{"formula": "Ni₃O₄", "sg": "#65", "xc": "r²SCAN+U", "modulus of rigidity [GPa]": 88.6, "Young's modulus (Y) [GPa]": 225, "Poisson's ratio": 0.27, "crystal density [g/cm³]": 5.75, "bulk modulus (K) [GPa]": 163, "Ranganathan–Ostoja-Starzewski anisotropy index": 0.20}
{"formula": "Sn4SbTe3", "sg": "I4/mmm", "xc": "r²SCAN+rVV10", "modulus of rigidity [GPa]": 24.2, "Young's modulus (Y) [GPa]": 62.5, "Poisson's ratio": 0.29, "crystal density [g/cm³]": 6.64, "bulk modulus (K) [GPa]": 49.0, "Ranganathan–Ostoja-Starzewski anisotropy index": 2.0}
{"formula": "CoTi₂O₅", "sg": "#63", "xc": "r²SCAN+U", "modulus of rigidity [GPa]": 70.3, "Young's modulus (Y) [GPa]": 188, "Poisson's ratio": 0.33, "crystal density [g/cm³]": 4.24, "bulk modulus (K) [GPa]": 186, "Ranganathan–Ostoja-Starzewski anisotropy index": 0.19}
{"formula": "Mg₂Pd₃Si₂", "sg": "#160", "xc": "r2SCAN meta-GGA", "modulus of rigidity [GPa]": 42.6, "Young's modulus (Y) [GPa]": 114, "Poisson's ratio": 0.34, "crystal density [g/cm³]": 6.44, "bulk modulus (K) [GPa]": 121, "Ranganathan–Ostoja-Starzewski anisotropy index": 0.18}
{"formula": "LaRhAsF", "sg": "#129", "xc": "r2SCAN meta-GGA", "modulus of rigidity [GPa]": 64.3, "Young's modulus (Y) [GPa]": 164, "Poisson's ratio": 0.27, "crystal density [g/cm³]": 7.84, "bulk modulus (K) [GPa]": 119, "Ranganathan–Ostoja-Starzewski anisotropy index": 0.33}
{"formula": "Nb₅Rh", "sg": "#65", "xc": "r2SCAN meta-GGA", "modulus of rigidity [GPa]": 61.5, "Young's modulus (Y) [GPa]": 167, "Poisson's ratio": 0.36, "crystal density [g/cm³]": 9.14, "bulk modulus (K) [GPa]": 196, "Ranganathan–Ostoja-Starzewski anisotropy index": 0.45}
{"formula": "Sr₂CuAl", "sg": "#160", "xc": "r²SCAN+rVV10", "modulus of rigidity [GPa]": 7.8, "Young's modulus (Y) [GPa]": 20.8, "Poisson's ratio": 0.34, "crystal density [g/cm³]": 3.27, "bulk modulus (K) [GPa]": 20.6, "Ranganathan–Ostoja-Starzewski anisotropy index": 1.2}
{"formula": "Au₄Ga", "sg": "#65", "xc": "r2SCAN meta-GGA", "modulus of rigidity [GPa]": 15.5, "Young's modulus (Y) [GPa]": 44.5, "Poisson's ratio": 0.44, "crystal density [g/cm³]": 15.5, "bulk modulus (K) [GPa]": 117, "Ranganathan–Ostoja-Starzewski anisotropy index": 2.2}
{"formula": "Sc4Ir2Zn", "sg": "R-3m", "xc": "r2SCAN meta-GGA", "modulus of rigidity [GPa]": 35.2, "Young's modulus (Y) [GPa]": 96.0, "Poisson's ratio": 0.36, "crystal density [g/cm³]": 7.87, "bulk modulus (K) [GPa]": 118, "Ranganathan–Ostoja-Starzewski anisotropy index": 0.55}
{"formula": "Ti₅Co₈Rh₂In₅", "sg": "#166", "xc": "r2SCAN meta-GGA", "modulus of rigidity [GPa]": 78, "Young's modulus (Y) [GPa]": 199}
{"formula": "FeCo₆", "sg": "#148", "xc": "r2SCAN meta-GGA", "modulus of rigidity [GPa]": 82, "Young's modulus (Y) [GPa]": 218}
{"formula": "GeSe", "sg": "#63", "xc": "r²SCAN+D4", "modulus of rigidity [GPa]": 17, "Young's modulus (Y) [GPa]": 43}
{"formula": "Ca₂HfZrP₄", "sg": "#10", "xc": "r2SCAN meta-GGA", "modulus of rigidity [GPa]": 60.7, "Young's modulus (Y) [GPa]": 148, "Poisson's ratio": 0.22, "crystal density [g/cm³]": 4.66, "bulk modulus (K) [GPa]": 86.8, "Ranganathan–Ostoja-Starzewski anisotropy index": 0.48}
{"formula": "Mn2Co2NiRhAl2", "sg": "P-4m2", "xc": "r2SCAN meta-GGA", "modulus of rigidity [GPa]": 103, "Young's modulus (Y) [GPa]": 259, "Poisson's ratio": 0.26, "crystal density [g/cm³]": 7.56, "bulk modulus (K) [GPa]": 181, "Ranganathan–Ostoja-Starzewski anisotropy index": 0.91}
{"formula": "La₂Mg₄IrPd", "sg": "#38", "xc": "r2SCAN meta-GGA", "modulus of rigidity [GPa]": 25.8, "Young's modulus (Y) [GPa]": 67.7, "Poisson's ratio": 0.31, "crystal density [g/cm³]": 6.00, "bulk modulus (K) [GPa]": 59.8, "Ranganathan–Ostoja-Starzewski anisotropy index": 1.5}
{"formula": "Ca2AuP", "sg": "P21/m", "xc": "r2SCAN meta-GGA", "modulus of rigidity [GPa]": 32.3, "Young's modulus (Y) [GPa]": 81.6, "Poisson's ratio": 0.26, "crystal density [g/cm³]": 5.41, "bulk modulus (K) [GPa]": 57.2, "Ranganathan–Ostoja-Starzewski anisotropy index": 0.56}
{"formula": "Ca₂NiC₂", "sg": "#15", "xc": "r2SCAN meta-GGA", "modulus of rigidity [GPa]": 23.9, "Young's modulus (Y) [GPa]": 63.8, "Poisson's ratio": 0.34, "crystal density [g/cm³]": 3.17, "bulk modulus (K) [GPa]": 60.2}
{"formula": "BaMg₄Si₃", "sg": "#123", "xc": "r2SCAN meta-GGA", "modulus of rigidity [GPa]": 47.9, "Young's modulus (Y) [GPa]": 112, "Poisson's ratio": 0.16, "crystal density [g/cm³]": 2.90, "bulk modulus (K) [GPa]": 55.4, "Ranganathan–Ostoja-Starzewski anisotropy index": 0.03}
{"formula": "La₄PN₂", "sg": "#63", "xc": "r2SCAN meta-GGA", "modulus of rigidity [GPa]": 40.2, "Young's modulus (Y) [GPa]": 103, "Poisson's ratio": 0.28, "crystal density [g/cm³]": 6.50, "bulk modulus (K) [GPa]": 78.9, "Ranganathan–Ostoja-Starzewski anisotropy index": 0.19}
{"formula": "CaAl₂", "sg": "#74", "xc": "r2SCAN meta-GGA", "modulus of rigidity [GPa]": 37, "Young's modulus (Y) [GPa]": 92, "measured": "CaAl2 (Fd-3m): Young's modulus 85.5 GPa (nanoindentation)"}
{"formula": "LaMgPd", "sg": "#62", "xc": "r2SCAN meta-GGA", "modulus of rigidity [GPa]": 17.2, "Young's modulus (Y) [GPa]": 47.2, "Poisson's ratio": 0.37, "crystal density [g/cm³]": 6.24, "bulk modulus (K) [GPa]": 62.0, "Ranganathan–Ostoja-Starzewski anisotropy index": 1.3}
{"formula": "Hf₂Ru₃In", "sg": "#123", "xc": "r2SCAN meta-GGA", "modulus of rigidity [GPa]": 98.9, "Young's modulus (Y) [GPa]": 255, "Poisson's ratio": 0.29, "crystal density [g/cm³]": 12.8, "bulk modulus (K) [GPa]": 199, "Ranganathan–Ostoja-Starzewski anisotropy index": 0.11}
{"formula": "HfPd₂Pt₅", "sg": "#69", "xc": "r2SCAN meta-GGA", "modulus of rigidity [GPa]": 80.0, "Young's modulus (Y) [GPa]": 216, "Poisson's ratio": 0.35, "crystal density [g/cm³]": 18.2, "bulk modulus (K) [GPa]": 235, "Ranganathan–Ostoja-Starzewski anisotropy index": 0.45}
{"formula": "Hf₅Ir₂Cu₃AlSn₄", "sg": "#1", "xc": "r2SCAN meta-GGA", "modulus of rigidity [GPa]": 74, "Young's modulus (Y) [GPa]": 187}
{"formula": "CaLaAsSe", "sg": "#160", "xc": "r²SCAN+rVV10", "modulus of rigidity [GPa]": 37.3, "Young's modulus (Y) [GPa]": 92.1, "Poisson's ratio": 0.24, "crystal density [g/cm³]": 4.93, "bulk modulus (K) [GPa]": 58.2, "Ranganathan–Ostoja-Starzewski anisotropy index": 0.38}
{"formula": "AuP2", "sg": "Cmmm", "xc": "r2SCAN meta-GGA", "modulus of rigidity [GPa]": 23.2, "Young's modulus (Y) [GPa]": 64.4, "Poisson's ratio": 0.39, "crystal density [g/cm³]": 7.50, "bulk modulus (K) [GPa]": 93.8, "Ranganathan–Ostoja-Starzewski anisotropy index": 8.8}
{"formula": "ZrNi₉Sn₂", "sg": "#123", "xc": "r2SCAN meta-GGA", "modulus of rigidity [GPa]": 88.0, "Young's modulus (Y) [GPa]": 228, "Poisson's ratio": 0.30, "crystal density [g/cm³]": 9.39, "bulk modulus (K) [GPa]": 187, "Ranganathan–Ostoja-Starzewski anisotropy index": 0.39}
{"formula": "MgS", "sg": "#186", "xc": "r2SCAN meta-GGA", "modulus of rigidity [GPa]": 21.2, "Young's modulus (Y) [GPa]": 56.8, "Poisson's ratio": 0.34, "crystal density [g/cm³]": 2.06, "bulk modulus (K) [GPa]": 59.8, "Ranganathan–Ostoja-Starzewski anisotropy index": 0.12, "measured": "MgS (Fm-3m): bulk modulus 78.9 GPa; MgS (cubic, Fm-3m): density 2.68 g/cm³ (theoretical density)"}
{"formula": "Eu3NbO6", "sg": "P21/c", "xc": "r2SCAN meta-GGA", "modulus of rigidity [GPa]": 60.1, "Young's modulus (Y) [GPa]": 158, "Poisson's ratio": 0.31, "crystal density [g/cm³]": 7.49, "bulk modulus (K) [GPa]": 138, "Ranganathan–Ostoja-Starzewski anisotropy index": 0.38}
{"formula": "Rb₃BiSe₃", "sg": "#198", "xc": "r²SCAN+rVV10", "modulus of rigidity [GPa]": 7.9, "Young's modulus (Y) [GPa]": 19.9, "Poisson's ratio": 0.27, "crystal density [g/cm³]": 4.55, "bulk modulus (K) [GPa]": 14.4, "Ranganathan–Ostoja-Starzewski anisotropy index": 0.15}
{"formula": "C₈H₈N₄O₂S", "sg": "#9", "xc": "r²SCAN+rVV10", "modulus of rigidity [GPa]": 6.5, "Young's modulus (Y) [GPa]": 16.1, "Poisson's ratio": 0.25, "crystal density [g/cm³]": 1.62, "bulk modulus (K) [GPa]": 6.8, "Ranganathan–Ostoja-Starzewski anisotropy index": 4.5}
{"formula": "Sr₂NiIrGe₂", "sg": "#72", "xc": "r²SCAN+rVV10", "modulus of rigidity [GPa]": 26.8, "Young's modulus (Y) [GPa]": 63.5, "Poisson's ratio": 0.19, "crystal density [g/cm³]": 6.54, "bulk modulus (K) [GPa]": 24.7, "Ranganathan–Ostoja-Starzewski anisotropy index": 3.1}